- silicon(IV) oxide (SiO2) in No. 31: r²SCAN+rVV10 magnetic moment 0.00 μB/atom
- sodium manganese(III) oxide (NaMnO2) in No. 122: DFT (r2SCAN) magnetic moment 0.00 μB/atom
- alpha-lithium iodate: r²SCAN+rVV10 volume per atom 12.9 Å3/atom [experimental value: volume = 13.44 Å³/atom (diffraction)]
- Nb4C2SCl2 in No. 160: r²SCAN+rVV10, from the optical spectrum ωp,intra 4.36 eV
- α-dilithium oxide: rigid-ion Morse (force field) lowest optical-branch frequency at the BZ center (negative for an imaginary mode) 487.4 cm-1
- RbNaO in No. 129: DFT (PBE) magnetic moment 0.00 μB/atom
- VZn3 in No. 221, -3% (001) biaxial strain: DFT (LDA) theoretical VBM–CBM gap 0.00 eV
- CuAu-ordered InGaP2 in P-4m2: DFT (PBEsol) elastic stiffness c33 113.7 GPa, elastic stiffness c44 52.36 GPa, ν_VRH 0.273, calculated Vickers hardness (empirical relation) 6.094 GPa, polycrystalline longitudinal sound velocity 5.342 km/s, vt (polycrystal) 2.984 km/s
- PbCdTe2 in No. 160, freestanding sheet, thickness of 3 layers: PBE+D3(BJ) cleavage energy 0.35 J m⁻²
- ScNb in No. 164, (2,2) superlattice: MACE-MPA-0 (machine-learned potential) (remark: doubtful: it relaxed to a cell whose proportions differ from the given one's by over 8%) volume per atom 21.4 Å3/atom
- TlSn2Cl5 in No. 140: r²SCAN+rVV10 formation energy from the elements -1.24 eV/atom
- Nb2BP2O10(PO4) in P1, pH: 7: a Pourbaix diagram (r²SCAN, with tabulated energies of ions and oxides) Pourbaix decomposition energy at pH 7 and 1.23 V 0.18 eV/atom, fraction of atoms, not counting oxygen and hydrogen, that pass into solution or the gas phase at pH 7 and a potential of 1.23 V 67 %